Simulation summary

compound	space group	method	cell volume per atom [Å^3/atom]	lab value
CoNb4S8	P6_3/mmc, no. 194	r²SCAN	18	-
C8H7CoNO5	P-1, no. 2	r2SCAN+rVV10	9	volume 9.56 Å³/atom (293 K, diffraction)